Simulation summary

Mg2GeSe4 in I-42m, (101) surface, 10.5 Å film
functional: HSE06
mean distance to the closest neighbouring atom: 2.400 angstrom
slab thickness between the outermost nuclei: 9.264 angstrom
shortest interatomic contact: 2.284 angstrom

delafossite CuGaO2 in R-3m
functional: r²SCAN+SOC
remark: The undoped crystal's own electrons and holes change the coefficient by 10 μV/K or more up to 10¹⁸ per cm³ at 900 K, and the second set's often at heavier doping and lower temperature too. Those values hang on the gap, and on giving electrons and holes the same relaxation time. r2SCAN usually makes a gap too narrow. HSE06 gives these bands a gap of 2.43 eV
σaa/τ at zero doping and T = 900 K: 0.0069 ×10¹⁸ per Ω m s
intrinsic σ/τ along c at 900 K: 0.0079 ×10¹⁸ per Ω m s

Sc3RhZn2 in Cmmm, orthorhombic
functional: r2SCAN
lightness (L*): 74
CIELAB a* (+ red, − green): 2
yellowness (b*): 4
C*: 4

monoclinic ZrO2 in P21/c, C on O's site next to Mg on Zr's site
functional: HSE06
remark: the host may rearrange around C_O–Mg_Zr(+6); C_O–Mg_Zr(+6) may not be converged; shallow levels aren't counted
most positive stable charge state: 6 e

C6H9Cl3O in P21/c, monoclinic
functional: r²SCAN+rVV10
average volume of carbon atoms by Bader partitioning: 8.2 Å3
average volume of hydrogen atoms by Bader partitioning: 6.8 Å3
average volume of oxygen atoms by Bader partitioning: 18.0 Å3
average volume of chlorine atoms by Bader partitioning: 28.8 Å3

ScCuSi in P-62m, hexagonal
functional: r2SCAN
K0: 120 GPa

YZnSbO in P4/nmm, tetragonal
functional: r2SCAN
lattice parameter a: 4.069 angstrom
c: 9.442 angstrom
crystallographic density Dx: 6.203 g/cc
mean distance to the closest neighbouring atom: 2.489 angstrom

TiNi2Si2 in P4/mbm, on the lattice of MoNi2Si2
functional: HSE06
remark: doubtful
net magnetic moment μ: 0.07 μB/atom

LaGdO3 in P3m1, trigonal
functional: PBEsol, at the ground state's structure
estimated depth of the Ce³⁺ 5d level below the conduction band edge: 0.32 eV

TiVMnFe in P4mm, tetragonal
functional: r2SCAN
orbital-resolved DOS at EF for Ti 3d (eV⁻¹ per Ti atom): 0.47
orbital-resolved DOS at EF for V 3d (eV⁻¹ per V atom): 0.43
orbital-resolved DOS at EF for Mn 3d (eV⁻¹ per Mn atom): 0.48
orbital-resolved DOS at EF for Fe 3d (eV⁻¹ per Fe atom): 0.47

C38H36 in P-1
functional: r²SCAN+rVV10
mean Bader charge on carbon atoms: -0.03 e
mean Bader charge on hydrogen atoms: 0.03 e

chalcopyrite CuAlSe2, uniaxially strained by -1% along [001]
functional: SCAN
calculated band gap: 1.48 eV
measured: unstrained CuAlSe2 (chalcopyrite, I-42d): band gap 2.65 eV (110 K, direct)

chalcopyrite CuBS2, Ti replacing Cu, doped with 25% titanium
functional: HSE06
remark: doubtful: the moment doesn't fit the electron count, so bands are partly filled on this k-mesh
calculated largest energy gap near the Fermi level: 1.147 eV
calculated HOMO-LUMO gap: 0.000 eV
net spin magnetic moment per cell: 2.888 μ_B
highest spin moment of any atom: 1.782 μ_B
measured: CuBS2 (I-42d): optical gap 3.61 eV (at an unstated temperature, by diffuse reflectance, on a powder)

Sn4S3Se4Te in Pm, monoclinic, neutral S antisite on the Se site (site 2 of 4), supercell of 24 atoms
functional: mBEEF
calculated HOMO-LUMO gap: 0.061 eV

BaTeS3 in P21/m
functional: r²SCAN+rVV10
net magnetic moment μ: 0.00 μB/atom

KTlPbS2 in C2/m
functional: r²SCAN+rVV10
volume per atom: 30.9 Å3/atom

Ta3Pd in Pm-3n, cubic
functional: optPBE-vdW
remark: without LO-TO splitting
highest optical phonon frequency at Γ: 241 1/cm

La4Ir3 in R-3m, rhombohedral
functional: r2SCAN
calculated band gap with SOC: 0.00 eV

LiGdPdSn in F-43m, 155Gd Mössbauer spectrum
functional: r2SCAN
δ(Gd) relative to the SmPd3 source: 0.38 mm/s
eQV_zz(Gd): -0.07 mm/s
electric field gradient Vzz at Gd: -0.166 ×10²¹ V/m²
asymmetry parameter of the electric field gradient at Gd: 0.00

PdPtGe2 in Pmc21, orthorhombic
functional: r2SCAN
bare Drude plasma energy: 4.65 eV
lowest bare plasma energy over all polarisations: 4.07 eV
lowest-energy plasmon: 17.96 eV
solar absorptance αs (opaque): 43 %
luminous transmittance T_lum for a 10 nm thin film: 20 %
spectral width of the hyperbolic regime: 0.00 eV

TlInAl2Cl8 in R-3, rhombohedral
functional: HSE06
calculated band gap: 5.08 eV

CO2 in P42/mnm, tetragonal
functional: diffusion Monte Carlo on cohesion (with LDA's fixed nodes, against r²SCAN)
ΔE_coh (DMC − DFT): -0.05 eV atom⁻¹

HfZrTi2Pd2 in I4/mmm, tetragonal, I4/mmm atomic arrangement with 100% mixed pairs
functional: BEEF-vdW
remark: doubtful: it includes the strain energy of another functional's geometry
heat of formation: -0.43 eV atom⁻¹

MgCu2WO6 in R3, rhombohedral
functional: AM05
remark: doubtful: it includes the strain energy of another functional's geometry
heat of formation: -1.54 eV atom⁻¹